Computed values

compound; space group; case; functional; remark; result; experiment
beta-FeP4(001) surface; No. 15; 8.2 Å film; DFT-LDA; doubtful; workfunction 5.46 eV; -
10^18 cm⁻³ Cd-doped GaSe from growth at 800 °C and anion share 0.6; -; -; VASP (PBEsol); -; "log10 of the free hole concentration p in cm⁻³ 17.72; acceptor energy level 0.0635 eV; decimal logarithm of the solubility in atoms per cubic centimetre 18.82; supersaturation in energy terms -0.230 eV"; -
LiOH; No. 129; -; DFT (PBE); -; "theoretical density 1.36 g/cc; energy above the convex hull of competing phases -72 meV atom⁻¹; cohesion energy 3.89 eV atom⁻¹"; density = 1.46 g/cm³ (tetragonal, 298 K), cohesive energy = 266.48 kcal/mol (single crystal, atomization enthalpy at 298.15 K)
tetragonal TlS; No. 140; -; r2SCAN meta-GGA; -; mean atomic volume 26.8 A^3/atom; volume = 25.76 Å³/atom (diffraction)
Sr3MgGe2O8; No. 14; -; r2SCAN meta-GGA; -; conduction-band effective mass 0.44 m₀; -
PbV2O6; No. 12; -; r2SCAN meta-GGA; -; "electronic part of the relative permittivity (ε_el) 4.87; lowest optical phonon frequency 49 1/cm; frequency of the highest optical mode at the Γ point (LO–TO splitting included) 1025 1/cm; maximum refractive index n over all polarization directions 2.30; maximum principal value of the vanadium Born effective charge tensor 5.82 e"; -
WTa3; No. 123; on the lattice of WMo3; DFT (PBEsol); -; "basal-plane resistivity scaling figure of merit (ρ_0λ) 4.520 10⁻¹⁶ Ω m²; ρλ along the c-axis 4.841 10⁻¹⁶ Ω m²"; -
Na2Co5I12; No. 10; -; r²SCAN+U; the magnetic order is undecided; net magnetic moment μ 0.16 Bohr magnetons per atom; -
Bi2Ti4O11; C2/c; -; HSE06 hybrid DFT; -; theoretical E_g 3.60 eV; optical gap = 3.24 eV (monoclinic, powder, UV-Vis diffuse reflectance)
FePO4·H2O; C2/c; -; r²SCAN+U; -; "theoretical density 3.19 g/cc; energy above the convex hull of competing phases -6 meV atom⁻¹"; -
Cs2TlNbTe4; Fddd; -; HSE06 hybrid DFT; -; theoretical E_g 2.22 eV; -
Na2LiGa3I12; No. 82; -; r2SCAN meta-GGA; -; clamped-ion permittivity ε_∞ computed with the r2SCAN functional 3.45; -
β1-Cu3Al; -; +2.4% biaxial strain in the (001) plane; EAM (force field); -; lowest ω_opt(Γ) (< 0 if imaginary) 171.6 1/cm; -
MoNbSi; No. 156; -; MACE-MPA-0 (machine-learned potential); -; mean atomic volume 16.1 A^3/atom; -
Sr3O2(O2); No. 8; -; r2SCAN meta-GGA; -; "electronic part of the relative permittivity (ε_el) 3.40; min. optical phonon freq. (Γ point) 59 1/cm; frequency of the highest optical mode at the Γ point (LO–TO splitting included) 981 1/cm; lowest IR-active phonon frequency 59 1/cm; static birefringence 2.02"; -
ordered Sb2S0.5SeTe1.5; No. 8; atomically thin sheet, 3 layers; PBE+D3(BJ); -; energy of cleavage 0.43 J/m²; -